In the gas phase, gold (Au) has a first ionization energy of 9.23 eV as a free atom.

Praseodymium (Pr) has a first ionization energy of 5.47 eV.

The element sodium (Na) has a first ionization energy of 5.14 eV.

For polonium (Po), the first ionization energy is 8.42 eV.

The first ionization energy of boron (B) is 8.30 eV.

The first ionization energy of palladium (Pd) is 8.34 eV.

Tables give the first ionization energy of xenon (Xe) as 12.13 eV.

The first ionization energy of thulium (Tm) is 6.18 eV.

Tellurium (Te)'s first ionization energy is 9.01 eV.

Zirconium (Zr)'s first ionization energy is 6.63 eV.